1. AlH$_{3}$Li$_{4}$O$_{2}$ [R$\bar{3}$m]: r2SCAN+D4 formation energy -1.50 eV/atom
2. TaNb2C3 [P-3m1]: DFT (r2SCAN) formation energy -0.71 eV/atom
3. CaSb$_{2}$Zn$_{2}$ [P$\bar{3}$m1], (0001) in-plane biaxial strain of -0.5%: r2SCAN+D4 calculated smallest direct gap 0.238 eV; vs observed: unstrained CaSb2Zn2 (P-3m1): band gap 0.26 eV (polycrystal, thermal gap from the Seebeck maximum)
4. F$_{2}$KOSc [P4/mmm]: DFT (r2SCAN) volume 14.1 Å³/atom
5. AsNiSc [P6$_{3}$mc]: r2SCAN+rVV10 density 6.47 g/cm³, cohesive energy 5.14 eV/atom, states at Fermi level 0.087 per eV per atom
6. AsMn$_{2}$SeTl [I4mm]: r2SCAN+rVV10 largest atomic moment 3.95 μB, magnetisation 0.00 T, lead of parallel spins over the best other order -460.6 meV per magnetic atom
7. As$_{2}$Li$_{2}$O$_{12}$Pd$_{3}$ [P$\bar{1}$]: DFT (r2SCAN) volume 11.2 Å³/atom
8. Ca$_{2}$N$_{2}$Pb [I4/mmm]: DFT-PBEsol (remark: without LO-TO splitting) highest zone-center phonon frequency 512 cm-1
9. CaH$_{6}$RbRh [R3m]: hybrid DFT (HSE06) calculated least direct gap 4.47 eV
10. LiS$_{3}$Ta [C2/m], spin polarization neglected: DFT (r2SCAN) density 4.64 g/cm³, cohesive energy 4.88 eV/atom
11. ordered Cs$_{1.5}$Na$_{0.5}$Pb$_{4}$O$_{9}$ [P6$_{3}$/mmc]: r2SCAN+rVV10 shear modulus 15 GPa, Young's modulus 39 GPa
12. trilithium niobate (Li$_{3}$NbO$_{4}$) [P6$_{3}$mc]: DFT (r2SCAN) static dielectric constant 6.5; vs observed: Li3NbO4 (I-43m): static permittivity 15.8 (ceramic, at microwave frequency, sintered at 930 C for 2 h)